- Co-Ni-Cu-Sn compound Co$_2$NiCu$_3$Sn$_6$ (R$\bar{3}$): GGA-PBEsol bulk modulus 114 GPa
- Fm-3m PbSe(100) on Pm-3m PbTiO3(100): r2SCAN+rVV10 with HSE06 band edges valence offset (film less substrate) 1.76 eV, conduction offset (film less substrate) -0.634 eV
- CaRh2 (Fd-3m): HSE calculated band gap 0.0 eV [experiment: band gap = 0 eV (a metal, no gap)]
- indium gallium telluride (InGaTe$_2$) (P3m1), +2.4% (0001) biaxial strain: r2SCAN+D3(BJ) lowest optical phonon at the zone centre (negative if imaginary) 17.10 cm⁻¹